delafossite AgScO2 by r²SCAN => volume 13.8 Å³/atom
B4 N4 Zn1 (No. 164) by r²SCAN => volume 10.2 Å³/atom
Sr2La4P3O2 (I4/mmm) by r2SCAN+rVV10 => volume 24.9 Å³/atom
Ag8 In3 (No. 12) by r²SCAN => volume 18.5 Å³/atom
Ba2GaO3 (P21) by r²SCAN => volume 19.4 Å³/atom
Mo1 N6 Zr3 (No. 12) by r²SCAN => volume 13.2 Å³/atom
SrMn2O3 (P-3m1) by r2SCAN+U => volume 12.8 Å³/atom
Pt0.254Au0.746 (No. 225), random mixed crystal by r²SCAN => volume 16.9 Å³/atom
Cl4 Cs2 Yb1 (No. 139) by PET-OMat-S (machine-learned potential) => volume 35.1 Å³/atom
Cs1 Rb1 Se3 Te1 (No. 12) by r2SCAN+rVV10 => volume 40.7 Å³/atom
tin tungstate (No. 40) by r2SCANh => volume 13.7 Å³/atom; vs observed: SnWO4 (Pnna): volume = 13.65 Å³/atom (diffraction)
monoclinic Ba2BiTaO6 by PBEsol => volume 15.5 Å³/atom
Pd1 Rh2 Te4 (No. 12) by r²SCAN => volume 23.0 Å³/atom
C2 Pd1 Y4 (No. 63) by r²SCAN => volume 20.4 Å³/atom
Mg4 Rh1 Zn1 (No. 140) by r²SCAN => volume 19.1 Å³/atom
C12H18N4O6 (P21/c) by r2SCAN+rVV10 => volume 9.0 Å³/atom